Simulation summary

crystal; symmetry; case; theory; remark; result; measured
fcc La; Fm-3m; -; PBEsol; doubtful; "ν_H 0.231; speed of sound (shear waves, polycrystal) 1.604 km/s; Debye temperature from elastic wave velocities 163.2 K"; "Poisson's ratio 0.28 (fcc, polycrystal, derived from measured elastic moduli), Debye temperature 132 K (fcc); La (α, P63/mmc): transverse speed of sound 1540 m/s"
antifluorite Li2Te; -; -; PBE; -; "ν_H 0.211; aggregate compressional wave velocity V_P 3.868 km/s; speed of sound (shear waves, polycrystal) 2.340 km/s; Debye temperature from elastic wave velocities 270.5 K"; -
rocksalt LiI; -; -; LDA; -; "ν_H 0.229; aggregate compressional wave velocity V_P 3.276 km/s; speed of sound (shear waves, polycrystal) 1.942 km/s; Debye temperature from elastic wave velocities 220.7 K"; Poisson's ratio 0.264 (single crystal, 300 K), longitudinal speed of sound 2.844 km/s (NaCl structure, polycrystal, derived from elastic constants and density, VRH average), transverse speed of sound 1.608 km/s (isotropic speed), Debye temperature 200 K (from the low-temperature heat capacity)
B2 CsBr; -; -; r2SCAN; -; "ν_H 0.247; aggregate compressional wave velocity V_P 2.546 km/s; speed of sound (shear waves, polycrystal) 1.475 km/s; Debye temperature from elastic wave velocities 142.0 K"; Poisson's ratio 0.259 (polycrystal, 300 K, Hill average computed from single-crystal elastic constants), longitudinal speed of sound 2.464 km/s (CsCl structure, polycrystal, derived from elastic constants and density, VRH average), transverse speed of sound 1.393 km/s (CsCl structure, polycrystal, derived from elastic constants and density, VRH average), Debye temperature 125 K (from measurements near half the Debye temperature)
NaCl-type YAs; -; -; PBE; -; "ν_H 0.227; aggregate compressional wave velocity V_P 5.139 km/s; speed of sound (shear waves, polycrystal) 3.054 km/s; Debye temperature from elastic wave velocities 345.6 K"; -
cubic CdS; F-43m; -; AM05; -; "ν_H 0.355; aggregate compressional wave velocity V_P 4.181 km/s; speed of sound (shear waves, polycrystal) 1.983 km/s; Debye temperature from elastic wave velocities 226.9 K"; "CdS (P63mc): Poisson's ratio 0.364 (isotropic average of measured elastic constants), longitudinal speed of sound 4.47 km/s, transverse speed of sound 1.8 km/s (300 K); CdS (wurtzite, P63mc): Debye temperature 219.32 K (from elastic constants)"
rocksalt LiH; -; -; PET-OMAD-S (machine-learned potential); -; "ν_H 0.123; aggregate compressional wave velocity V_P 10.17 km/s; speed of sound (shear waves, polycrystal) 6.666 km/s; Debye temperature from elastic wave velocities 1096 K"; Poisson's ratio 0.086 (polycrystal, 298 K, 7Li isotope, ultrasound), longitudinal speed of sound 10.67 km/s (polycrystal, 298 K, 6Li isotope, ultrasound), transverse speed of sound 6.83 km/s (polycrystal, 298 K, 7Li isotope, Voigt average of single-crystal constants, ultrasound), Debye temperature 936 K (0 to 298 K, calorimetric, average over temperature range)
A15 PtV3; -; -; PBEsol; -; "ν_H 0.308; aggregate compressional wave velocity V_P 5.966 km/s; speed of sound (shear waves, polycrystal) 3.142 km/s; Debye temperature from elastic wave velocities 440.0 K"; -
BeTe; F-43m; -; LDA; -; "ν_H 0.225; aggregate compressional wave velocity V_P 4.815 km/s; speed of sound (shear waves, polycrystal) 2.869 km/s; Debye temperature from elastic wave velocities 340.3 K"; -
CaCl2; Fm-3m; -; PBE+D3(BJ); -; "ν_H 0.347; aggregate compressional wave velocity V_P 4.990 km/s; speed of sound (shear waves, polycrystal) 2.417 km/s; Debye temperature from elastic wave velocities 278.1 K"; -
spinel Al2CdO4; -; -; PBEsol; -; "ν_H 0.336; aggregate compressional wave velocity V_P 7.333 km/s; speed of sound (shear waves, polycrystal) 3.642 km/s; Debye temperature from elastic wave velocities 554.6 K"; -
fcc Pt; -; -; PBE; -; "ν_H 0.398; aggregate compressional wave velocity V_P 3.943 km/s; speed of sound (shear waves, polycrystal) 1.622 km/s; Debye temperature from elastic wave velocities 218.7 K"; Poisson's ratio 0.39, longitudinal speed of sound 3.96 km/s (polycrystal, 293 K), transverse speed of sound 1.67 km/s (polycrystal, 293 K), Debye temperature 225 K (fcc, 298 K)
PtZrSi; F-43m; -; LDA; -; "ν_H 0.327; aggregate compressional wave velocity V_P 5.320 km/s; speed of sound (shear waves, polycrystal) 2.701 km/s; Debye temperature from elastic wave velocities 341.2 K"; -
antifluorite K2Se; -; -; PBEsol; -; "ν_H 0.290; aggregate compressional wave velocity V_P 3.531 km/s; speed of sound (shear waves, polycrystal) 1.921 km/s; Debye temperature from elastic wave velocities 192.6 K"; -
rock-salt PbTe; Fm-3m; at 2 GPa; PBEsol; -; "ν_H 0.266; aggregate compressional wave velocity V_P 3.291 km/s; speed of sound (shear waves, polycrystal) 1.858 km/s; Debye temperature from elastic wave velocities 193.6 K"; "PbTe (Fm-3m) at ambient pressure: Poisson's ratio 0.26, longitudinal speed of sound 2807 m/s, transverse speed of sound 1559 m/s; PbTe (rock salt, Fm-3m) at ambient pressure: Debye temperature 130 K (300 K)"
rocksalt MgO; -; 6 GPa; PBEsol; -; "ν_H 0.196; aggregate compressional wave velocity V_P 9.951 km/s; speed of sound (shear waves, polycrystal) 6.117 km/s; Debye temperature from elastic wave velocities 964.6 K"; "MgO (Fm-3m) at ambient pressure: transverse speed of sound 5.968 km/s (polycrystal, 99.95% dense, 295 K, ultrasonic interferometry), Debye temperature 946 K (limit as T approaches 0 K); MgO (cubic, Fm-3m) at ambient pressure: Poisson's ratio 0.175 (polycrystal, 293 K); MgO (rock salt, Fm-3m) at ambient pressure: longitudinal speed of sound 9.707 km/s (300 K, Hill average from single-crystal constants, ultrasonic pulse)"
β-PbF2; -; -; PBEsol; -; "ν_H 0.359; aggregate compressional wave velocity V_P 3.709 km/s; speed of sound (shear waves, polycrystal) 1.742 km/s; Debye temperature from elastic wave velocities 226.7 K"; Poisson's ratio 0.33 (β), longitudinal speed of sound 3.431 km/s (fluorite, single crystal, 300 K, Hill average of single-crystal constants, ultrasonic pulse), transverse speed of sound 1.7 km/s (fluorite, single crystal, 298 K, Hill average of single-crystal constants, resonance), Debye temperature 221.2 K (fluorite, single crystal, 300 K, from elastic constants, from Hill average velocities, ultrasonic pulse)
A15 AuTa3; -; -; PBEsol; -; "ν_H 0.347; aggregate compressional wave velocity V_P 4.260 km/s; speed of sound (shear waves, polycrystal) 2.064 km/s; Debye temperature from elastic wave velocities 266.8 K"; -
antiperovskite Sc3InC; Pm-3m; -; rev-vdW-DF2; -; "ν_H 0.174; aggregate compressional wave velocity V_P 6.772 km/s; speed of sound (shear waves, polycrystal) 4.254 km/s; Debye temperature from elastic wave velocities 526.5 K"; -
rocksalt NaBr; Fm-3m; -; PBE; -; "ν_H 0.258; aggregate compressional wave velocity V_P 3.340 km/s; speed of sound (shear waves, polycrystal) 1.907 km/s; Debye temperature from elastic wave velocities 209.3 K"; Poisson's ratio 0.26, longitudinal speed of sound 3.33 km/s (rock salt, 300 K, Hill average of single-crystal elastic constants, ultrasonic pulse), transverse speed of sound 1.885 km/s (298 K), Debye temperature 225 K (rocksalt, calorimetric, low-temperature limit)
MoVN2; Imm2; -; PBEsol; -; "ν_H 0.230; aggregate compressional wave velocity V_P 9.376 km/s; speed of sound (shear waves, polycrystal) 5.552 km/s; Debye temperature from elastic wave velocities 875.5 K"; -
zincblende GaAs; F-43m; -; PBEsol; -; "ν_H 0.242; theoretical Vickers hardness (H_v, empirical model) 6.502 GPa; aggregate compressional wave velocity V_P 4.890 km/s; speed of sound (shear waves, polycrystal) 2.851 km/s; Debye temperature from elastic wave velocities 332.7 K"; Poisson's ratio 0.244 (isotropic average of measured elastic constants), Knoop hardness 7.35 GPa (Knoop microindentation), longitudinal speed of sound 5.24 km/s, transverse speed of sound 3.35 km/s (300 K), Debye temperature 345 K (calorimetric, low-temperature T^3 limit of the heat capacity)
Ca3GeAs; Pm-3m; -; PBE; -; "ν_H 0.256; aggregate compressional wave velocity V_P 4.640 km/s; speed of sound (shear waves, polycrystal) 2.657 km/s; Debye temperature from elastic wave velocities 273.0 K"; -
zincblende CdTe; F-43m; -; LDA; -; "ν_H 0.349; aggregate compressional wave velocity V_P 3.320 km/s; speed of sound (shear waves, polycrystal) 1.600 km/s; Debye temperature from elastic wave velocities 166.0 K"; Poisson's ratio 0.41 (zincblende), longitudinal speed of sound 3.08 km/s, transverse speed of sound 1.7 km/s (zincblende, 300 K), Debye temperature 158 K (sphalerite, best fit to thermal property data)
frankdicksonite (BaF2); -; -; PBEsol; -; "ν_H 0.317; aggregate compressional wave velocity V_P 4.384 km/s; speed of sound (shear waves, polycrystal) 2.271 km/s; Debye temperature from elastic wave velocities 282.6 K"; Poisson's ratio 0.31 (fluorite), longitudinal speed of sound 4.342 km/s (fluorite, 298 K, Hill average, pulse superposition), transverse speed of sound 2.284 km/s (fluorite, 298 K, Hill average, pulse superposition), Debye temperature 294 K (CaF2 type, 298 K, diffraction, X-ray Debye-Waller factors)
Hf4Ca3SnO12; Im-3; -; SevenNet-l3i5 (machine-learned potential); -; "ν_H 0.286; aggregate compressional wave velocity V_P 6.242 km/s; speed of sound (shear waves, polycrystal) 3.416 km/s; Debye temperature from elastic wave velocities 478.4 K"; -
AgNa3O; Pm-3m; -; r2SCAN; -; "ν_H 0.235; aggregate compressional wave velocity V_P 4.655 km/s; speed of sound (shear waves, polycrystal) 2.741 km/s; Debye temperature from elastic wave velocities 337.1 K"; -
zinc-blende InSb; F-43m; at 6 GPa; PBEsol; -; "ν_H 0.367; aggregate compressional wave velocity V_P 3.933 km/s; speed of sound (shear waves, polycrystal) 1.805 km/s; Debye temperature from elastic wave velocities 192.5 K"; InSb (F-43m) at ambient pressure: Poisson's ratio 0.298 (isotropic average of measured elastic constants), longitudinal speed of sound 3.59 km/s (293 K), transverse speed of sound 1.91 km/s (293 K), Debye temperature 202 K
rocksalt AgCl; -; -; LDA; -; "ν_H 0.440; aggregate compressional wave velocity V_P 3.627 km/s; speed of sound (shear waves, polycrystal) 1.192 km/s; Debye temperature from elastic wave velocities 150.7 K"; Poisson's ratio 0.41 (cerargyrite), longitudinal speed of sound 3.132 km/s (rock salt, 293 K, Hill average of single-crystal constants, ultrasonic pulse), transverse speed of sound 1.206 km/s (rock salt, 300 K, Hill average of single-crystal constants, ultrasonic pulse), Debye temperature 183 K (298 K, calorimetric, room temperature fit)
B1 LiCl; -; -; PBE; -; "ν_H 0.236; aggregate compressional wave velocity V_P 5.349 km/s; speed of sound (shear waves, polycrystal) 3.144 km/s; Debye temperature from elastic wave velocities 403.0 K"; Poisson's ratio 0.248 (NaCl structure, polycrystal, 298 K, Voigt-Reuss-Hill average of single-crystal constants, from single-crystal elastic constants), longitudinal speed of sound 5.26 km/s (298 K), transverse speed of sound 3.06 km/s (at 298 K), Debye temperature 422 K
antifluorite Rb2Se; Fm-3m; 2 GPa; PBEsol; -; "ν_H 0.372; aggregate compressional wave velocity V_P 2.997 km/s; speed of sound (shear waves, polycrystal) 1.354 km/s; Debye temperature from elastic wave velocities 135.5 K"; -
half-Heusler TiNiSn; F-43m; -; PBEsol; -; "ν_H 0.273; aggregate compressional wave velocity V_P 5.652 km/s; speed of sound (shear waves, polycrystal) 3.159 km/s; Debye temperature from elastic wave velocities 408.3 K"; Poisson's ratio 0.271 (half-Heusler, polycrystal, RUS), Debye temperature 417 K (calorimetric, low-temperature specific heat)